formula	symmetry	case	experiment	functional	remark	result
NbWMo2	Fm-3m, #225	-	-	DFT (r2SCAN)	-	450 nm reflectance 58 %; 550 nm reflectance 53 %; 633 nm reflectance 58 %; 650 nm reflectance 60 %
CoNi6Cu	P4/mmm, #123	-	-	DFT (r2SCAN)	-	modulus of rigidity 96.3 GPa; elastic modulus (E) 251 GPa; Poisson ratio (ν) 0.30; ρ_calc 9.26 g/cm3; bulk modulus 212 GPa; universal anisotropy index A^U 1.2
Fe5IrSi2	P-4m2, #115	-	-	SevenNet-l3i5 (machine-learned potential)	-	shear modulus (VRH average) 56.12 GPa; VRH Young's modulus 157.7 GPa; elastic constant C11 420.1 GPa; elastic constant C12 163.9 GPa; elastic constant C13 251.6 GPa; elastic constant C33 307.1 GPa
Na2HPO3·5H2O	Pmn2_1, #31	-	-	r2SCAN and r2SCAN+rVV10	signs depend on the cell's orientation	Pockels tensor component r23 0.47 pm/V; Pockels tensor component r13 -0.40 pm/V; Pockels tensor component r51 -0.36 pm/V; Pockels tensor component r42 0.29 pm/V; Pockels tensor component r33 0.03 pm/V
Na2(O2)Cl	C2/m, #12	-	-	DFT (r2SCAN)	-	magnetization M 0.20 μ_B/atom
SrLa3Cr4O12	Cm, #8	-	-	r2SCAN+U	-	electron occupation of the 5d subshell per lanthanum atom 1.1; centroid of the occupied La 5d PDOS (E_F = 0) -3.71 eV; electron occupation of the 4f subshell per lanthanum atom 0.2; centroid of the occupied La 4f PDOS (E_F = 0) -2.73 eV; electron occupation of the 3d subshell per chromium atom 4.1; centroid of the occupied Cr 3d PDOS (E_F = 0) -2.78 eV
Ba3Cu2Al9	Immm, #71	-	-	DFT (r2SCAN)	-	electric field gradient V_zz at Cu 0.32 ×10²¹ V/m²; quadrupole asymmetry parameter for copper 0.71; Cu NQCC (absolute value) 1.73 MHz; highest-frequency Cu NQR line 0.933 MHz
GdB12	Fm-3m	-	-	DFT (r2SCAN)	-	average Bader volume per Gd atom 13.8 Å^3; average Bader volume per B atom 7.7 Å^3
Ti3NiZn2	P4/mmm	-	-	DFT (r2SCAN)	-	interband contribution to ε_2 at 3 eV 15; interband contribution to ε_2 at 5 eV 7.5
Mn2CoIn	F-43m	-	saturation moment per atom = 0.475 μB (polycrystal, 5 K, SQUID)	hybrid DFT (HSE06)	not the ground state	magnetization M 2.47 μ_B/atom
Sr3PoSe2	P-3m1, #164	-	-	DFT (r2SCAN)	-	r2SCAN E_g w/o SOC 1.80 eV
BaSrLaTaO6	Cm, #8	-1.5% uniaxial strain along [001]	-	DFT (PBEsol)	-	elastic strain energy 1.902 meV atom⁻¹; uniaxial stress σ (positive in tension) -2.529 GPa
Sn2P2O7	P-1	-	-	r2SCAN+rVV10	-	electron occupation of the 5s subshell per tin atom 1.7; occupied Sn 5s band centre relative to the VBM -3.57 eV; electron occupation of the 5p subshell per tin atom 1.1; occupied Sn 5p band centre relative to the VBM -3.81 eV; electron occupation of the 3p subshell per phosphorus atom 1.1; occupied P 3p band centre relative to the VBM -6.57 eV
ordered Ba0.5Ca0.5Pt4B	P6/mmm, #191	-	-	DFT (r2SCAN)	-	unscreened plasma frequency 3.79 eV; √⟨v_F²⟩ 4.64 ×10⁵ m/s; ρ_0λ product 16.9 ×10⁻¹⁶ Ω m²; minimum plasma energy ħω_p 2.96 eV; max. plasma freq. 5.06 eV; resistivity × MFP along the best axis 10.3 ×10⁻¹⁶ Ω m²
MoNiAl	Imma, #74	-	-	DFT (LDA)	doubtful: it includes the strain energy of another functional's geometry	E_f -0.38 eV per atom
Cs3La2DySe6	C2/m, #12	-	-	r2SCAN+rVV10	-	mean atoms-in-molecules (AIM) charge on Cs 0.77 e; mean atoms-in-molecules (AIM) charge on La 1.86 e; mean atoms-in-molecules (AIM) charge on Dy 1.91 e; mean atoms-in-molecules (AIM) charge on Se -1.32 e